Formula; Symmetry; Method; Calculated smallest direct band-gap energy Eg,dir [eV]; experiment
cubic CdAc2Te4; Fd-3m, no. 227; HSE06; 0.83; -
tetragonal Bi2LaO4Cl; P4/mmm, no. 123; HSE06; 2.74; Bi2LaO4Cl (P21/c): band gap 2.79 eV (powder, optical absorption edge)
LiSbPoO6; P312; HSE06; 2.61; -
orthorhombic CuLi2N; Cmcm, no. 63; HSE06; 1.13; -